## La4FeCuCo2Ge8 in Cm, at 5 GPa
vdW-DF2 results
electronic DOS in a window of about ±0.4 eV centered on the Fermi energy: 0.560 states/eV per atom

## gallium monosulfide in R-3m
r2SCAN+D3(BJ) results
calculated band gap E_g: 2.0 eV
experiment: GaS (3-layer polytype, R-3m): band gap = 2.55 eV (film, room-temperature photoluminescence)

## BeCdTe2 in Cm
r²SCAN results
remark: signs depend on the cell's orientation
d11 coefficient for second-harmonic generation: 30.8 pm/V
d32 coefficient for second-harmonic generation: -22.6 pm/V
d13 coefficient for second-harmonic generation: -22.0 pm/V
d33 coefficient for second-harmonic generation: 21.2 pm/V
d31 coefficient for second-harmonic generation: 14.5 pm/V
d12 coefficient for second-harmonic generation: -12.3 pm/V

## tetragonal CuInS2 (110) grown on perovskite KMgH3 (110)
r2SCAN+rVV10 results
W_sep: 1.09 J/m^2
shortest interatomic distance across the interface: 1.93 Å
interface dipole potential: 0.997 eV

## Cl6CsMnNa in P312
r2SCAN+U+rVV10 results
net magnetization: 0.3 μB per atom

## AuTiZn2 in F-43m, with the lattice vectors of TiPdZn2
LAK results
electronic DOS in a window of about ±0.2 eV centered on the Fermi energy: 0.455 states/eV per atom
Fermi-surface average of v_F: 4.368 10⁵ m/s

## Cr4GeSe8 in F-43m
r²SCAN results
net magnetization: 0.0 μB per atom

## BrClHY in R3m
r2SCAN+rVV10 results
mean net atomic charge of Y from Bader analysis: 2.04 e
mean net atomic charge of H from Bader analysis: -0.64 e
mean net atomic charge of Br from Bader analysis: -0.67 e
mean net atomic charge of Cl from Bader analysis: -0.73 e